Calculated properties

## rhombohedral lead carbonate (space group R-3c, #167)
DFT-HSE06 results
average volume per atom: 15.0 Å3/atom
expt.: PbCO3 (Pnma): volume 13.54 Å³/atom (diffraction)

## EuMn2Si2 (space group I4/mmm)
DFT-r2SCAN results
bulk modulus K: 73 GPa

## trigonal Nb2Si (space group P-3m1, #164)
BLYP results
electronic density of states near the Fermi level (within about 0.2 eV): 0.557 states/eV per atom
avg. Fermi velocity v_F: 5.409 10⁵ m/s

## Ag3Fe(CN)6 (space group P-31m)
DFT-r2SCAN results
remark: the magnetic order is undecided
maximum atomic magnetic moment μ_max: 0.85 μ_B
saturation magnetisation μ_0M_s: 0.00 T
E(lowest non-FM order) − E(FM): 0.0 meV per magnetic atom

## alpha-zinc phosphide (space group P4_2/nmc, #137), +1.6% uniaxial strain along [100]
SevenNet-l3i5 (machine-learned potential) results
average volume per atom: 19.0 Å3/atom
expt.: unstrained Zn3P2 (P42/nmc): volume 18.59 Å³/atom (diffraction)

## Na2PdH5 (space group P4/mmm)
linear response in r2SCAN results
electron-phonon coupling constant: 0.21

## H2ZnO2 (space group P-3m1), sheet, 2 layers
PET-MAD-S 1.6+D3(BJ) (machine-learned potential) results
cleavage energy E_cl: 0.62 J/m2

## rhombohedral ScYAl2N4 (space group R3m, #160)
RPBE results
average volume per atom: 11.0 Å3/atom

## cubic ytterbium(II) fluoride (space group Fm-3m, #225)
r2SCAN+rVV10 results
average volume per atom: 14.0 Å3/atom

## cubic Li2AcSn (space group Fm-3m, #225)
DFT-r2SCAN results
average volume per atom: 23.7 Å3/atom

## Na2InSn (space group Pmmm)
DFT-PBEsol results
D_calc: 4.57 g/cm3
N(E_F): 0.41 per eV per atom

## rhombohedral ordered CdS0.5Se0.5 (space group R3m, #160)
PET-OMAD-S (machine-learned potential) results
average volume per atom: 26.4 Å3/atom

## rhombohedral RbAs4O6Br (space group R3m, #160)
DFT-HSE06 results
theoretical E_g (direct): 4.69 eV

## orthorhombic LiAg2I3 (space group Cmme, #67)
r2SCAN+rVV10 results
rigidity modulus: 6 GPa
Young's modulus of elasticity: 15 GPa

## hexagonal YAgGe (space group P6_3mc, #186)
DFT-r2SCAN results
theoretical E_gap: 0.00 eV

## cubic K2ZrMoO6 (space group Fm-3m, #225)
DFT-r2SCAN results
formation energy per atom: -2.64 eV per atom

## tetragonal Ir2CoGe (space group I4/mmm, #139), double counting: fixed, kelvin: 600
PBEsol+DMFT at 600 K with a fixed double counting results
proportion of states on the magnetic ions at the poorer edge of the DMFT band gap, defined as 0 if the gap is absent or set by a broad band: 0.0 %
DMFT average long-lived local moment per Co atom: 1.1 μ_B

## cubic carbon (space group Fd-3m, #227), -1.6% biaxial strain in the (001) plane
DFT-PBEsol results
lowest ω_opt(Γ) (< 0 if imaginary): 1335 cm^-1
directionally averaged lattice thermal conductivity κ_L at 300 K: 2682 W/m·K
basal-plane (⊥ c) lattice thermal conductivity at T = 300 K: 2664 W/m·K
c-axis component of the lattice thermal conductivity tensor at 300 K: 2717 W/m·K
isotropic average of the lattice thermal conductivity tensor at 300 K in the absence of isotopic disorder: 3638 W/m·K
expt.: unstrained C (Fd-3m): thermal conductivity 2200 W/(m K) (300 K); unstrained C (diamond, Fd-3m): thermal conductivity 2000 W/(m K) (293 K), thermal conductivity 2000 W/(m K)

## cubic LiRh6GaH (space group F-43m, #216)
DFT-r2SCAN results
formation energy per atom: -0.15 eV per atom

## tetragonal lithium sulfide (space group P4/nmm, #129)
DFT-HSE06 results
theoretical E_g (direct): 4.70 eV

## tetragonal HfW2O6 (space group P4_2/mnm, #136)
DFT-r2SCAN results
D_calc: 10.19 g/cm3
E_compound − E_competing phases: 171 meV per atom
cohesive energy per atom: 6.87 eV per atom
N(E_F): 0.25 per eV per atom

## CsLiCd3O4 (space group Cm)
DFT-r2SCAN results
formation energy per atom: -1.36 eV per atom

## triclinic ordered Sn0.0625Ge0.3125Si0.625 (space group P1, #1), -1.2% uniaxial strain along [010]
PET-OMat-S (machine-learned potential) results
average volume per atom: 22.0 Å3/atom

## orthorhombic (C2H8N)2(Br2)Br2 (space group Pmna, #53)
r2SCAN+D4 results
average volume per atom: 12.0 Å3/atom

## Li3(N3)2Cl (space group C2/m)
r2SCAN+rVV10 results
rigidity modulus: 13.9 GPa
Young's modulus of elasticity: 37.2 GPa

## rhombohedral Li2CrReO6 (space group R3, #146)
r2SCAN+U results
net spin moment: 0.00 Bohr magnetons per atom

## hexagonal HfWN2(11-20) surface (space group P-6m2, #187), 8.7 Å film
PET-OMAD-S (machine-learned potential) results
surface energy per unit area: 2.40 J/m2

## tetragonal lithium tetraiodoaluminate (space group I-4, #82)
DFT-HSE06 results
theoretical E_g (direct): 4.68 eV

## rhombohedral Rb2Gd3AsS4 (space group R3m, #160)
DFT-PBE results
D_calc: 5.01 g/cm3
E_compound − E_competing phases: 28 meV per atom
cohesive energy per atom: 4.55 eV per atom

## CdS (space group P63mc), on the lattice of CdSe
DFT-PBEsol results
average distance from each atom to its closest neighbor: 2.635 Å
mean distance between the sulfur site and the 4 closest atoms: 2.638 Å

## rock-salt TiN (space group Fm-3m), +1.2% uniaxial strain along [001]
DFT-PBEsol results
average volume per atom: 9.4 Å3/atom
expt.: unstrained TiN (Fm-3m): volume 9.49 Å³/atom (diffraction)

## orthorhombic PtAg3 (space group Pmmm, #47)
DFT-PBEsol results
bulk modulus K: 153 GPa